- K3Y2V3O12 in Ia-3d: r2SCAN static dielectric constant 10.6
- KMg2F5 in P-62m: r2SCAN static dielectric constant 6.4
- RbScSe2 in R-3m: r²SCAN+rVV10 static dielectric constant 13.1
- Sn2Si3GeN8 in Pm: PBEsol static dielectric constant 11.2
- MgZnSe2 in R3m: PBEsol static dielectric constant 8.8
- K4HgSb2 in R-3m: r²SCAN+rVV10 static dielectric constant 7.7
- delafossite CuScO2 in R-3m: HSE06 static dielectric constant 11.3
- NaH2PO3Te in Cm: PBEsol static dielectric constant 8.1
- c-ZrO2: PBE static dielectric constant 48.3; vs experiment: static permittivity 27.2 (cubic)
- Li2PbO3 in C2/c: PBEsol (remark: doubtful) static dielectric constant 28.4
- ZnSiN2 in R3m: PBEsol (remark: doubtful) static dielectric constant 10.9
- rocksalt CsCl in Fm-3m: PBEsol static dielectric constant 6.0; vs experiment: CsCl (Pm-3m): static permittivity 7.2 (table mostly at 300 K)
- Ca2Ta2O7 in P2_1: r2SCAN static dielectric constant 30.2; vs experiment: Ca2Ta2O7 (monoclinic weberite polytype): static permittivity 22.6 (ceramic, microwave frequency, corrected for porosity)
- NaTaO3 in R3c: r²SCAN+rVV10 static dielectric constant 91.8; vs experiment: NaTaO3 (Pnma): static permittivity 113.8 (polycrystal, microwave measurement at 3.52 GHz)
- ferruccite (NaBF4): PBEsol static dielectric constant 4.7
- Tl2HfSe3 in P2_1/m: r²SCAN+rVV10 static dielectric constant 25.9
- Li3CuO2 in Ibam: r2SCAN static dielectric constant 9.3
- KH in Fm-3m: PBEsol static dielectric constant 7.8
- NaLi3I4 in Pm-3m: PBEsol static dielectric constant 17.9
- GaAlP2 in P3m1: PBEsol static dielectric constant 11.5
- wurtzite SiC, (0001) in-plane biaxial strain of +3%: PBEsol static dielectric constant 10.9; vs experiment: unstrained SiC (α, P63mc): static permittivity 9.7 (298 K)
- ZrBr2Cl2 in Cmmm: r²SCAN+rVV10 static dielectric constant 18.1
- TlPt3O4 in Fm-3m: r2SCAN static dielectric constant 21.1
- Ti3F6Br5Cl in C2: PBE+D3(BJ) (remark: doubtful) static dielectric constant 16.1